compound & space group & system & experiment & functional & calculated band gap [eV] \\
\hline
Ga$_{4}$S$_{4}$Sn & Pa-3, No. 205 & - & - & HSE & 2.84 \\
K2TiP2 & Ibam & - & - & DD-r2SCANH & 1.35 \\
B$_{4}$LiRh$_{4}$Y & F222, No. 22 & - & - & GGA-PBE & 0.00 \\
SrHgO2 & R-3m & - & - & HSE06@PBE & 3.95 \\
IrI3 & C2/m & - & band gap 1.49 eV (powder, 295 K, diffuse reflectance) & HSE & 2.24 \\
rutile SnO2 & P42/mnm & -3% biaxial strain in the (001) plane & unstrained SnO2 (tetragonal, P42/mnm): band gap 3.6 eV & HSE06@PBE & 3.04 \\
half-Heusler PdSbSc & - & (110) surface plane, 4.4 Å thick & bulk PdSbSc (F-43m): band gap 0.23 eV & WC & 0.60 \\
ullmannite-type IrSSb & - & - & - & r²SCAN & 1.72 \\